Computed values

With r²SCAN+rVV10, we obtain for Sb4TeSe5 (P21) an average volume per atom of 30 A^3/atom.
Calculations on BaB2HfO6 (R-3) (-1% uniaxial strain along [11-20]) with HSE06 yield an average volume per atom of 13 A^3/atom. As measured, unstrained BaB2HfO6 (R3c) has a volume of 13.00 Å³/atom (295 K, diffraction).
With r²SCAN+rVV10, we obtain for MgMnNi4Au2N2 (I4/mmm) (-2% biaxial strain in the (100) plane) (remark: not the ground state) an average volume per atom of 11 A^3/atom.
Calculations on PbS (I4/mmm) with r²SCAN+rVV10 yield an average volume per atom of 28 A^3/atom. Experimentally, PbS (Fm-3m) has a volume of 25.86 Å³/atom (120 K, diffraction).